Computed values

compound  symmetry  system  measured  method  remark  result
α-ThSi2-type CaSi₂  -  -  -  PBEsol  -  logarithmic average phonon frequency ω_log 18.8 meV; defect-free London length λL 57 nm; superconducting coherence length in the clean limit 1377 nm; electron–phonon coupling constant times mean square phonon energy 257 meV²
trigonal InGeP  P3m1  -  -  r2SCAN  -  mass density 4.87 g/cm³; decomposition energy (negative if stable) 32 meV/atom; cohesive energy of the solid 3.44 eV/atom
tetragonal BaSrTi₂O₆ (barium strontium titanium oxide)  I4mm  uniaxial strain ∥ [100]: +2%, transverse dimensions constant  -  PBE  doubtful  direction-averaged hole mass mh (harmonic mean) 1.165 m0
fcc Pb  -  -  -  WC  -  density of electronic states g(E) within roughly 0.2 eV on either side of the Fermi level 0.493 states/eV per atom; average band velocity magnitude at EF 14.23 10⁵ m/s
hexagonal BiNbSe₂ (bismuth niobium selenide)  P-6m2  -  -  r2SCAN+rVV10  -  width of the transparency window above the lowest plasmon 0.00 eV; width of the photon-energy interval showing hyperbolic behaviour 0.05 eV; chroma C* 9; lightness index L* 70; redness (a*) 0.00; CIELAB b* -9
tetragonal RbCu₄Se₃ (rubidium copper selenide)  P4/mmm  -  -  phonons alone in r2SCAN, at 300 K  -  electron mean free path λ at 300 K (r2SCAN) 3.9 nm
trigonal K₂SnF₆ (potassium tin fluoride)  P31c  -  -  r2SCAN  -  static relative permittivity 6.1
orthorhombic intermetallic Cs₂CaMgBi₂  Pccm  -  -  r2SCAN+rVV10  -  volume 41.0 Å³/atom
ZnBe2O3  Imm2  -  -  r2SCANh  -  calculated VBM–CBM gap 4.94 eV
Heusler SnFe₂Ti  Fm-3m  -  -  PBEsol  -  ΔHf -0.37 eV/atom
orthorhombic BaSb₂O₄  Pccn  -  -  HSE06  -  calculated direct band gap 2.52 eV
Ga2PSb  P-4m2  Ge substituting for Ga (site 4 of 5), 12.5% Ge  -  PBEsol  -  a-axis lattice constant 4.154 Å; c-axis length 22.39 Å; average distance from the dopant site to its 4 nearest neighbors 2.385 Å; relative variation of the volume per atom 0.351 %
rhombohedral Sb₂SSeTe  R3m  2D sheet, 2 monolayers  -  PBE+D3(BJ)  -  cleavage energy 0.42 J m-2
shandite Sn₂Ni₃S₂  -  -  a = 5.468, c = 13.192 Å (shandite, rhombohedral, 293 K, hexagonal setting, powder XRD), density = 6.97 g/cm³ (rhombohedral, calculated from X-ray cell)  PBEsol  -  a-axis lattice constant 5.424 Å; c-axis length 13.03 Å; mass density 7.168 g/cm³; average nearest-neighbor distance ⟨dNN⟩ 2.315 Å; minimum distance from Sn to its nearest neighbors 2.677 Å; longest Sn bond length in the first coordination shell 2.851 Å
orthorhombic LiMgFeH₇ (lithium magnesium iron hydride)  Pmn2₁  -  -  r2SCAN  -  mass density 2.28 g/cm³; decomposition energy (negative if stable) 37 meV/atom; cohesive energy of the solid 2.65 eV/atom
cubic intermetallic Ni₂TiIn  Fm-3m  -  -  r2SCAN  -  mass density 8.33 g/cm³; decomposition energy (negative if stable) 22 meV/atom; cohesive energy of the solid 4.47 eV/atom; density of states at the Fermi energy 0.87 per eV per atom